r2SCAN predicts that Rh2CaO6 in #162 (constrained to the SrRh2O6 lattice) has a calculated energy gap of 0.00 eV. r2SCAN+rVV10 predicts that InAg3F6 in #146 has a bulk modulus K of 65 GPa. HSE06 predicts that AgYBaSe3(130) in #63 (terminated by Ag over BaSe, from the bulk band edges) has a surface electron affinity χ of 2.54 eV. SOGGA gives AgSbTe2 in #65 a bulk modulus K of 67 GPa. Measurements on AgSbTe2 (rocksalt (B1), disordered Ag/Sb, Fm-3m) find a bulk modulus of 45 GPa (powder, 300 K, high-pressure X-ray diffraction). AM05 gives orthorhombic Cu3Ge a formation energy of -0.04 eV per atom. r2SCAN with HSE06 band edges gives manganese substituting for cadmium (MnCd) in Cd2B2O5 in #2 (lattice site 2i, frac. coords [0.25, 0.78, 0.63]) a (2+/+) double donor level above the valence band of 0.91 eV, a (2+/+) double donor level below the conduction band of 3.44 eV, a (+/0) donor level above the valence band of 2.29 eV and a (+/0) donor level below the conduction band of 2.07 eV. r2SCAN gives V2WAl in P4/mmm an electric field gradient (EFG) Vzz at aluminum nuclei of -1.23 ×10²¹ V/m², an asymmetry parameter η of the Al EFG tensor of 0.00, a magnitude of the Al quadrupole coupling constant of 4.36 MHz and a highest-frequency Al NQR line of 1.31 MHz. r2SCAN predicts that Sn8CuLa4 in #25 has a bulk modulus K of 57 GPa.